First-principles data

TaNbC2 (space group R-3m) by LAK -> density of states within about 0.2 eV of the Fermi energy 0.312 states/eV per atom, average vF 8.140 10⁵ m/s
Al by DFT-r2SCAN -> density of states within about 0.2 eV of the Fermi energy 0.359 states/eV per atom, orientationally averaged unscreened plasma frequency 12.33 eV, direction-averaged ρλ 5.408 10⁻¹⁶ Ω m²; vs expt.: plasma energy 14.98 eV, product of resistivity and mean free path 7.6 10⁻¹⁶ Ω m² (single crystal, by Fuchs' model, residual resistivity against thickness)
CoTe2, two-dimensional structure, bilayer, parallel stacking, Te over Te by rev-vdW-DF2 -> density of states within about 0.2 eV of the Fermi energy 0.617 states/eV per atom
cubic Ti3CdN (space group Pm-3m, cubic) by DFT-PBEsol -> density of states within about 0.2 eV of the Fermi energy 0.816 states/eV per atom, Hill shear modulus 88.83 GPa, Young's modulus (Voigt–Reuss–Hill average) 227.0 GPa, elastic tensor component C11 298.6 GPa, elastic tensor component C12 105.8 GPa, elastic tensor component C44 84.12 GPa
blue gold (AuIn2), at a pressure of 3 GPa by optB88-vdW -> density of states within about 0.2 eV of the Fermi energy 0.340 states/eV per atom, average vF 11.81 10⁵ m/s
NiSi, (100)-oriented film, thickness ~8 Å, Ge replacing the outermost Si atoms by DFT (LDA) -> density of states within about 0.2 eV of the Fermi energy 0.558 states/eV per atom
hexagonal Be (space group P6_3/mmc, hexagonal) by DFT-PBEsol -> density of states within about 0.2 eV of the Fermi energy 0.057 states/eV per atom
Mo, at a pressure of 5 GPa by DFT-PBEsol -> density of states within about 0.2 eV of the Fermi energy 0.615 states/eV per atom, average vF 8.130 10⁵ m/s, Hill shear modulus 131.6 GPa, Young's modulus (Voigt–Reuss–Hill average) 344.8 GPa, elastic tensor component C11 524.9 GPa, elastic tensor component C12 191.1 GPa; vs expt.: Mo (Im-3m) at ambient pressure: Young's modulus 317 GPa (polycrystal, as-rolled), C11 464.8 GPa (298 K, ultrasonic pulse superposition); Mo (bcc, Im-3m) at ambient pressure: shear modulus 125 GPa (polycrystal), C12 176 GPa (single crystal, 298 K)
tetragonal Hf2Pd (space group I4/mmm, tetragonal), same cell size and shape as Hf2Au by RPBE -> density of states within about 0.2 eV of the Fermi energy 0.803 states/eV per atom, average vF 3.688 10⁵ m/s
hexagonal NiSb by DFT-PBE -> density of states within about 0.2 eV of the Fermi energy 0.541 states/eV per atom, average vF 5.890 10⁵ m/s
cubic LaAs (space group Fm-3m, cubic), same cell size and shape as LaP by DFT (LDA) (remark: doubtful) -> density of states within about 0.2 eV of the Fermi energy 0.135 states/eV per atom
hexagonal Au2AgSn (space group P-6m2, hexagonal) by DFT-PBEsol -> density of states within about 0.2 eV of the Fermi energy 0.501 states/eV per atom, average vF 7.688 10⁵ m/s, elastic tensor component C11 88.56 GPa, elastic tensor component C12 102.0 GPa, elastic tensor component C13 87.75 GPa, elastic tensor component C33 152.6 GPa
hexagonal MoP (space group P6_3/mmc, hexagonal), -1.5% biaxial strain parallel to (10-10) by DFT (LDA) -> density of states within about 0.2 eV of the Fermi energy 0.423 states/eV per atom
rock-salt TaC (space group Fm-3m), at 2 GPa by revTPSS -> density of states within about 0.2 eV of the Fermi energy 0.305 states/eV per atom, average vF 9.900 10⁵ m/s
hexagonal HfN (space group P6_3/mmc, hexagonal), [0001] axis strained uniaxially by +2.4% by revPBE -> density of states within about 0.2 eV of the Fermi energy 0.296 states/eV per atom, ΔE vs. the undeformed cell 9.950 meV atom⁻¹, tension-positive uniaxial stress 10.98 GPa
antiperovskite La3AlN by DFT-r2SCAN -> density of states within about 0.2 eV of the Fermi energy 0.439 states/eV per atom
tetragonal TiW2Al (space group P4/mmm, tetragonal) by DFT-PBE -> density of states within about 0.2 eV of the Fermi energy 0.685 states/eV per atom, average vF 4.046 10⁵ m/s
tetragonal WCu2Pt (space group P4/mmm, tetragonal), same cell size and shape as WMo2Pt by DFT-r2SCAN -> density of states within about 0.2 eV of the Fermi energy 1.271 states/eV per atom, average vF 2.674 10⁵ m/s, orientationally averaged unscreened plasma frequency 4.997 eV, basal-plane Drude plasma energy ħω_p 5.617 eV, Drude plasma energy ħω_p along the c axis 3.436 eV, direction-averaged ρλ 7.410 10⁻¹⁶ Ω m²
cubic BeAu (space group Pm-3m, cubic) by DFT-PBEsol -> density of states within about 0.2 eV of the Fermi energy 0.233 states/eV per atom, average vF 13.18 10⁵ m/s, Hill shear modulus 53.76 GPa, Young's modulus (Voigt–Reuss–Hill average) 145.7 GPa, elastic tensor component C11 219.3 GPa, elastic tensor component C12 141.8 GPa
B2 HfRu (space group Pm-3m, cubic) by DFT-r2SCAN -> density of states within about 0.2 eV of the Fermi energy 0.180 states/eV per atom, average vF 7.879 10⁵ m/s
δ′-NbN, -1.2% biaxial strain parallel to (0001) by DFT-PBE -> density of states within about 0.2 eV of the Fermi energy 0.183 states/eV per atom, average vF 4.792 10⁵ m/s
fluorite-type PtIn2 by DFT-r2SCAN -> density of states within about 0.2 eV of the Fermi energy 0.364 states/eV per atom, average vF 11.89 10⁵ m/s, orientationally averaged unscreened plasma frequency 7.928 eV, direction-averaged ρλ 9.595 10⁻¹⁶ Ω m²
Sc2Al (space group P63/mmc) by DFT-PBEsol -> density of states within about 0.2 eV of the Fermi energy 1.248 states/eV per atom, orientationally averaged unscreened plasma frequency 3.081 eV, basal-plane Drude plasma energy ħω_p 2.589 eV, Drude plasma energy ħω_p along the c axis 3.882 eV, direction-averaged ρλ 12.78 10⁻¹⁶ Ω m², resistivity–mean free path product in the basal plane 17.98 10⁻¹⁶ Ω m²
hexagonal close-packed Zn by DFT-PBEsol (remark: doubtful) -> density of states within about 0.2 eV of the Fermi energy 0.180 states/eV per atom
nickeline (NiAs) (space group P6_3/mmc, hexagonal), at a pressure of 10 GPa by DFT-PBEsol -> density of states within about 0.2 eV of the Fermi energy 0.497 states/eV per atom, orientationally averaged unscreened plasma frequency 6.813 eV, basal-plane Drude plasma energy ħω_p 6.761 eV, Drude plasma energy ħω_p along the c axis 6.916 eV, direction-averaged ρλ 8.049 10⁻¹⁶ Ω m², resistivity–mean free path product in the basal plane 8.332 10⁻¹⁶ Ω m²
monoclinic Pt3Ge (space group C2/m, monoclinic) by DFT (LDA) (remark: doubtful) -> density of states within about 0.2 eV of the Fermi energy 0.231 states/eV per atom
ZrW3N4 (space group Pm-3m), on the lattice of ZrTi3N4 by DFT-r2SCAN (remark: doubtful) -> density of states within about 0.2 eV of the Fermi energy 0.522 states/eV per atom
trigonal Hf2TiSi3 (space group P-3m1, trigonal) by DFT (LDA) (remark: doubtful) -> density of states within about 0.2 eV of the Fermi energy 0.182 states/eV per atom
HfTiN2 (space group R3m) by DFT-r2SCAN -> density of states within about 0.2 eV of the Fermi energy 0.357 states/eV per atom, average vF 4.955 10⁵ m/s
α-Mg, +4.5% biaxial strain parallel to (10-10) by DFT (LDA) -> density of states within about 0.2 eV of the Fermi energy 0.432 states/eV per atom, average vF 9.977 10⁵ m/s, orientationally averaged unscreened plasma frequency 8.113 eV, direction-averaged ρλ 9.140 10⁻¹⁶ Ω m²
trigonal CaZn2Sb2 (space group P-3m1, trigonal), -1.5% biaxial strain in (0001), no Poisson relaxation by optB86b-vdW -> density of states within about 0.2 eV of the Fermi energy 0.035 states/eV per atom, ΔE vs. the undeformed cell 4.330 meV atom⁻¹, mean biaxial stress (tension positive) -1.920 GPa
YIr2 (space group Fd-3m), on the lattice of YAl2 by DFT-PBE -> density of states within about 0.2 eV of the Fermi energy 0.700 states/eV per atom